DFT results

r2SCAN gives Y2Hf2O5S2 [I4/mmm] a shear modulus of 58.4 GPa, a Young's modulus of 154 GPa, a Poisson ratio of 0.32, a density of 6.23 g/cm³, a hydrostatic bulk modulus of 142 GPa and a universal anisotropy index of 0.73. r2SCAN predicts that calcium hexafluorophosphate (Ca(PF6)2) [P-4m2] has a powder d of 0.27 pm/V, a largest d with pump and harmonic polarised alike of 0.37 pm/V and a Miller ratio of 0.429 pm/V. MS-PBEl gives Fe2Co3Ge [P-3m1] (-3% uniaxial strain along [0001]) a density of states within about 0.2 eV of the Fermi level of 0.401 states/eV per atom, a spin polarisation near the Fermi level of -17.90 % and a largest spin moment on one atom of 2.967 μB. HSE06 gives AcCo4O8 [C2/m] a sizes of the largest moments within atomic spheres (Co) of 1.01 μB. r2SCAN+rVV10 predicts that Pm-3m FeCo(110) on I23 Bi12GeO20(110) (remark: this method failed a lab check: work of separation) has a work of separation of 1.82 J/m². When CoCl2 (rhombohedral, R-3m) is measured, the ordered moment is 3.1 μB (for Co, neutron diffraction). LDA gives cobalt chloride (CoCl2) [P-3m1] a largest spin moment on one atom of 2.377 μB and an energy relative to the R-3m structure of -0.72 meV/atom. r2SCAN gives Nb4BC2 [Cmcm] a states at the Fermi level of 0.34 per eV per atom. MN12-L predicts that WAl2 [Cmcm] (at 6 GPa) has a density of states within about 0.2 eV of the Fermi level of 0.238 states/eV per atom. r2SCAN+rVV10 gives YSbS3 [P21/m] a rms displacement along one axis at 0 K (Y) of 0.041 Å, a rms displacement along one axis at 0 K (Sb) of 0.040 Å and a rms displacement along one axis at 0 K (S) of 0.052 Å. r2SCAN predicts that the (100) ordered CoGa0.5Al0.5 surface [Fm-3m] (terminated by half a layer of GaAl over 2 Co) has a moment within spheres of topmost atoms (Co) of 1.15 μB. r2SCAN+rVV10 predicts that Rb2Cu2CrTe4 [C2/m] has a sizes of spin moments (with spin-orbit coupling, Cr) of 3.20 μB. r2SCAN shifted to the HSE06 gap predicts that Ac3Ta2N5S2 [I4/mmm] has a refractive index at long wavelengths of 2.96, an electronic permittivity of 8.74, a refractive index at 589 nm of 3.19, a birefringence at long wavelengths of 0.313, a birefringence at 589 nm of 0.284 and an onset of direct absorption at 1 per μm of 1.34 eV. r2SCAN predicts that copper selenophosphate (Cu3PSe4) [I-42m] (at 300 K) has a lattice thermal conductivity of 3.3 W/(m K), an isotopically pure lattice thermal conductivity of 3.4 W/(m K), a lattice thermal conductivity in 100 nm grains of 1.7 W/(m K), a lattice thermal diffusivity of 1.8 mm²/s, an isochoric heat capacity of 1.90 MJ/(m³ K) and a heat capacity weighted anharmonic linewidth percent of frequency of 3.9. r2SCAN+U gives Fe3GeO6 [Cm] a magnetic moment of 0.4 μB/atom. r2SCAN predicts that Ca2RhZn2 [Immm] has a shear modulus of 18.7 GPa, a Young's modulus of 50.3 GPa, a Poisson ratio of 0.35, a density of 4.87 g/cm³, a hydrostatic bulk modulus of 52.1 GPa and a universal anisotropy index of 4.9. r2SCAN + spin-orbit coupling predicts that conduction electrons in BaMgGe [P4/nmm] (remark: The undoped crystal's own electrons and holes change the coefficient by 10 μV/K or more up to 10²⁰ per cm³ at 300 K, up to 10²⁰ at 600 K and up to 10²⁰ at 900 K, and the second set's often at heavier doping and lower temperature too. Those values, of which some even have their sign reversed, hang on the overlap, and on giving electrons and holes the same relaxation time. r2SCAN can close a real gap. HSE06 gives these bands no gap) has a Seebeck coefficient at 900 K (doping 1e+18 per cm³) of 28 μV/K, a Seebeck coefficient at 900 K (doping 1e+19 per cm³) of 27 μV/K, a Seebeck coefficient at 900 K (doping 1e+20 per cm³) of 17 μV/K and a Seebeck coefficient at 900 K (doping 1e+21 per cm³) of -57 μV/K. r2SCAN+rVV10 gives amorphous (In2O3)0.37(SnO2)0.438(SiO2)0.192 (remark: a learned potential made the glass) a density of 6.138 g/cm³, a Young's modulus of 104.759 GPa, a mean coordination of the cations of 5.518, a mean bond length of 2.073 Å and a formation energy of -1.950 eV/atom. In experiments on Mn3Ta2O8 (I41/a), a = 11.273 Å (tetragonal anion-deficient fluorite-related, 300 K, powder neutron diffraction). BLYP gives Mn3Ta2O8 [I41/a] a lattice constant a of 11.593 Å and a lattice constant c of 9.916 Å. r2SCAN+rVV10 gives C20H13BrO5 [P-1] a formation energy of -0.2 eV/atom. LDA predicts that the (100) BaMgPt2Al surface [I-4m2] (8.6 Å film) has a work function of 3.0 eV. r2SCAN predicts that MgScInS4 [Imma] has a vibrational free energy (50 K) of 40 meV/atom, a vibrational free energy (100 K) of 37 meV/atom, a vibrational free energy (200 K) of 23 meV/atom, a vibrational free energy (298 K) of -2 meV/atom, a vibrational free energy (600 K) of -118 meV/atom and a vibrational free energy (1000 K) of -331 meV/atom. r2SCAN gives Zr3Zn4In2 [C2/m] an interband ε2 (0.5 eV) of 23, an interband ε2 (0.75 eV) of 23, an interband ε2 (1 eV) of 24, an interband ε2 (1.25 eV) of 24, an interband ε2 (1.5 eV) of 23 and an interband ε2 (2 eV) of 18. r2SCAN predicts that Y2Sc4O9 [P63cm] (temperature: 300) has a lattice thermal conductivity along c at 300 K by the Boltzmann equation in r2SCAN of 6.78 W/(m K). HSE06 gives a statistically disordered mixed crystal of AgRh0.5In0.5O2 [R-3m] a theoretical band gap with spin-orbit coupling of 2.02 eV and a theoretical gap bowing of 1.30 eV.